{"compound": "MgReO3", "space_group": "R3c", "method": "DFT-r2SCAN", "density ρ [g/cm^3]": 8.03, "decomposition energy (negative if stable) [meV atom⁻¹]": 121, "E_coh [eV atom⁻¹]": 5.61}
{"compound": "NaTi2N3", "space_group": "P-3m1", "method": "PBEsol, of the electrons alone, at long wavelengths", "n": 3.344, "birefringence magnitude": 1.434}
{"compound": "zinc(II) selenocyanate (Zn(SeCN)2)", "space_group": "I-4", "method": "DFT-r2SCAN", "electronic part of the relative permittivity (εel)": 3.32, "wavenumber of the lowest optical phonon at the Γ point [cm⁻¹]": 54, "wavenumber of the highest vibrational mode at the Brillouin zone center with TO–LO splitting [cm⁻¹]": 2214}
{"compound": "isokite (CaMg(PO4)F)", "method": "DFT-HSE06", "theoretical minimum direct energy gap [eV]": 7.69}
{"compound": "LiPt2", "space_group": "P63/mmc", "method": "DFT-r2SCAN", "formation energy from the elements [eV atom⁻¹]": -0.40}
{"compound": "La2CCl", "space_group": "R-3m", "method": "DFT-r2SCAN", "density ρ [g/cm^3]": 5.70, "E_coh [eV atom⁻¹]": 5.46, "D(EF) [per eV per atom]": 0.413}
{"compound": "Ti2ReIr", "space_group": "Fm-3m", "method": "DFT-r2SCAN", "volume [Å^3/atom]": 14.8}
{"compound": "zinc-blende gallium monoarsenide", "space_group": "F-43m", "method": "DD-r2SCANH with spin-orbit coupling", "theoretical band gap [eV]": 1.19, "experiment": "band gap 1.42 eV (zincblende, 297 K, earlier measurement quoted from literature)"}
{"compound": "LiCaSi", "space_group": "P-6m2", "method": "r2SCAN+rVV10", "volume [Å^3/atom]": 20.8}
{"compound": "Pb2(BO3)I", "space_group": "P321", "method": "DFT-PBE", "density ρ [g/cm^3]": 6.03, "decomposition energy (negative if stable) [meV atom⁻¹]": -42, "E_coh [eV atom⁻¹]": 4.83}
{"compound": "Ti4NbC4N", "space_group": "R-3m", "system": "temperature: 300", "method": "self-consistent phonons (a learned potential corrected by PBEsol, on DFT's structure as the potential relaxed it when warm)", "static frequency of the softest superlattice mode at room temperature from SCPH using an interatomic potential corrected to PBEsol [cm⁻¹]": 65, "static ω_min of the cell-doubling modes (SCPH, 300 K, PBEsol-corrected potential) [cm⁻¹]": 65, "static frequency of the lowest zone-center optical phonon at room temperature (SCPH, PBEsol-corrected potential) [cm⁻¹]": 129, "anharmonicity score σ^A at room temperature from SCPH using an ML potential corrected to PBEsol": 0.15, "SCPH volume V at room temperature using an interatomic potential corrected to PBEsol [Å^3/atom]": 10.12, "vibrational free energy at room temperature (SCPH, PBEsol-corrected ML potential) [meV atom⁻¹]": 63.6}
{"compound": "LiAg2SI", "space_group": "Fmm2", "method": "r2SCAN+rVV10", "density ρ [g/cm^3]": 5.58, "decomposition energy (negative if stable) [meV atom⁻¹]": 52, "E_coh [eV atom⁻¹]": 3.06}
{"compound": "(101)-oriented NaGa4 surface", "space_group": "I4/mmm", "method": "DFT-r2SCAN", "specific surface energy [J m⁻²]": 0.67}
{"compound": "Ce3Tl5", "space_group": "Cmcm", "method": "DFT-r2SCAN", "total magnetic moment per atom [μ_B/atom]": 0.13}
{"compound": "CaGaF5", "space_group": "C2/c", "method": "HSE06+D3", "volume [Å^3/atom]": 13.9}
{"compound": "Rb2LiAgPo2", "space_group": "P-4m2", "method": "r2SCAN+rVV10", "bulk modulus B0 [GPa]": 21}